Simulation summary

Task: estimate the HSE06 result for rhombohedral BAlN2 (R-3m, rhombohedral).
Answer: computed band gap 3.89 eV

Task: estimate the r2SCAN result for monoclinic BaFe2Se2S2 (Cm, monoclinic).
Answer: density 4.53 g/cm³, energy above competing phases 6 meV/atom and cohesive energy 4.28 eV/atom

Q: What does PBEsol give for beta-trilithium antimonide (+0.8% (001) biaxial strain) (remark: without LO-TO splitting)?
A: The top optical phonon is 340 cm⁻¹.

Task: estimate the PET-OMAD-S (machine-learned potential) result for WC-type tantalum monocarbide.
Answer: energy of formation -0.25 eV per atom
As measured, TaC (fcc metal sublattice, Fm-3m) has a formation enthalpy of -140 kJ/mol (298 K).

Task: estimate the r2SCAN result for tetragonal LaOs2B2 (I4/mmm, tetragonal).
Answer: density 10.93 g/cm³, cohesive energy 6.94 eV/atom and states at Fermi level 0.48 per eV per atom

Q: What does PBE give for β-cristobalite silicon dioxide (I-42d, tetragonal) (-1.5% (001) biaxial strain)?
A: The computed smallest direct gap is 5.966 eV.
Experimentally, unstrained SiO2 (P42/mnm) has an optical gap of 8.75 eV (single crystal, 290 K, optical absorption threshold).

Task: estimate the r2SCAN+D4 result for monoclinic antimony sulfochloride (SbSCl) (Pm, monoclinic).
Answer: computed band gap 2.19 eV

Task: estimate the r2SCAN result for monoclinic La2CuFeO6 (P2_1/c, monoclinic).
Answer: largest atomic moment 3.61 μB, magnetisation 0.00 T and lead of parallel spins over the best other order -63 meV per magnetic atom

Task: estimate the r2SCAN result for rhombohedral Tl3SbS3 (R3m, rhombohedral).
Answer: density 6.79 g/cm³ and cohesive energy 2.94 eV/atom

Task: estimate the r2SCAN result for LaLuAu4Cd2 (P4/mmm).
Answer: volume 21.6 Å³ per atom

Q: What does r2SCAN give for MgZrH4 (P4/mmm)?
A: The net moment is 0.00 μB per atom.

Q: What does PBE+D3(BJ) give for tetragonal In2GaP2As (I-4m2, tetragonal)?
A: The volume is 24.8 Å³ per atom.

Task: estimate the PBE result for Pa2RhSb4 (P-4m2).
Answer: computed band gap 0.00 eV

Task: estimate the r2SCAN+U result for tetragonal ZnCoCrO4 (P-4m2, tetragonal).
Answer: net moment 0.00 μB per atom

Q: What does PBEsol give for α-elemental gallium?
A: The resistivity at 300 K is 12.7 μΩ cm.
When it is measured, the resistivity is 15 μΩ cm (orthorhombic, polycrystal, 295 K).

Q: What does r2SCAN give for tetragonal Sc2Au2In (P4_2/mnm, tetragonal)?
A: The density is 9.84 g/cm³, the energy above competing phases is -35 meV/atom, the cohesive energy is 4.29 eV/atom and the states at Fermi level is 0.57 per eV per atom.